compound	symmetry	case	method	remark	result	measured
triclinic silver tungsten oxide (Ag₂W₂O₇)	P1̄	-	SCAN+rVV10	-	theoretical largest energy gap near the Fermi level 1.700 eV; theoretical energy separation between the highest filled and lowest empty states 1.700 eV	-
monoclinic Pb₅Sn₂Se₂Te₅	Cm	-	HSE06	doubtful: the cell may not be fully relaxed	theoretical largest energy gap near the Fermi level 0.753 eV; theoretical energy separation between the highest filled and lowest empty states 0.753 eV	-
monoclinic yttrium scandium indium nitride (Y₃Sc₂InN₆)	Cm	substitutional carbon impurity at the nitrogen site (next to 2 In, 3 Sc and 1 Y), 1 out of 12	MGGAC	-	theoretical largest energy gap near the Fermi level 0.978 eV; theoretical energy separation between the highest filled and lowest empty states 0.000 eV	-
monoclinic RbEuAsS₃	P2₁/c	neutral europium vacancy, 24 atoms/cell	HSE06	-	theoretical largest energy gap near the Fermi level 1.952 eV; theoretical energy separation between the highest filled and lowest empty states 0.102 eV; total spin moment per cell 19 Bohr magnetons; maximum site-projected spin moment 6.561 Bohr magnetons	undoped RbEuAsS3 (P21/c): band gap = 2.0 eV
V2FeNiSn2	I-42d	neutral Ni vacancy, 24-atom cell	PBEsol	-	theoretical largest energy gap near the Fermi level 0.214 eV; theoretical energy separation between the highest filled and lowest empty states 0.214 eV	-
cubic K₂HfPoO₆	Fm3̄m	neutral potassium vacancy, 30 atoms/cell	HSE06	-	theoretical largest energy gap near the Fermi level 2.643 eV; theoretical energy separation between the highest filled and lowest empty states 0.000 eV	-
rhombohedral H₄MnAs₃NS₆	R3	-	HSE06	-	theoretical largest energy gap near the Fermi level 2.784 eV; theoretical energy separation between the highest filled and lowest empty states 2.784 eV; maximum site-projected spin moment 4.528 Bohr magnetons	band gap = 2.08 eV (optical absorption edge)
orthorhombic gallium aluminum antimonide (Ga₂AlSb₃)	Pmm2	-	HSE06	-	theoretical largest energy gap near the Fermi level 1.050 eV; theoretical energy separation between the highest filled and lowest empty states 1.050 eV	-